Computed values

Be1 Ca1 Si1 (P6_3/mmc)
functional: r2SCAN
atomic volume: 19 A^3/atom

B3 BeSe, at a pressure of 12 GPa
functional: r2SCAN
atomic volume: 15 A^3/atom

V5BeB3P3 (P3m1)
functional: r2SCAN+rVV10
atomic volume: 11 A^3/atom

ZB GaAs, biaxially strained by -3% in the (001) plane
functional: r2SCAN+D3(BJ)
atomic volume: 22 A^3/atom
experiment: unstrained GaAs (F-43m): volume = 22.59 Å³/atom (diffraction)

B4 Ti3 (Immm)
functional: PBE
atomic volume: 10 A^3/atom

WAlN2 (P3m1)
functional: vdW-DF-cx
atomic volume: 11 A^3/atom

Ni3Be2Si3 (R3m)
functional: PBEsol
atomic volume: 11 A^3/atom

dolomite CaMgC2O6, biaxially strained by -3% in the (0001) plane
functional: PBEsol
atomic volume: 10 A^3/atom
experiment: unstrained CaMgC2O6 (R-3): volume = 10.67 Å³/atom (297 K, diffraction)

alpha-ZrNCl (Pmmn)
functional: vdW-DF-cx
atomic volume: 20 A^3/atom
experiment: ZrNCl (R-3m): volume = 17.29 Å³/atom (diffraction)

K1 N2 V1 (I-42d)
functional: r2SCAN
atomic volume: 16 A^3/atom

B2 Mg1 Mn1 O5 (P-1)
functional: r2SCAN+U
atomic volume: 10 A^3/atom

Al4 Ni1 Pt1 (R-3m)
functional: r2SCAN
atomic volume: 16 A^3/atom

As2 N6 Th5 Zn2 (P-3m1)
functional: r2SCAN
atomic volume: 18 A^3/atom

K2HfCl6 (P21/c)
functional: r2SCAN+rVV10
atomic volume: 27 A^3/atom

Hg3S2 (C2/c)
functional: HSE06+D3
atomic volume: 24 A^3/atom

Zn2VN3 (Cmc21)
functional: LDA
atomic volume: 11 A^3/atom

Al3 Cr1 Ge2 Y3 (P-62m)
functional: PBE
atomic volume: 20 A^3/atom

MgGeN2 (R-3m), +0.8% uniaxial strain along [0001]
functional: PBEsol
atomic volume: 10 A^3/atom

Al3 As2 Ge5 Si2 (P-4m2)
functional: r2SCAN
atomic volume: 23 A^3/atom

TaNbS (P4/nmm)
functional: r2SCAN+rVV10
atomic volume: 17 A^3/atom

alpha-WC
functional: LDA
atomic volume: 10 A^3/atom
experiment: volume = 10.38 Å³/atom (diffraction)

Li2 Mn1 O6 W1 (R3)
functional: r2SCAN+U
atomic volume: 9 A^3/atom

NbP2 (C2/m)
functional: PET-OMAD-S (machine-learned potential)
atomic volume: 16 A^3/atom

Al1 Ti1 W2 (P4/mmm)
functional: PBEsol
atomic volume: 15 A^3/atom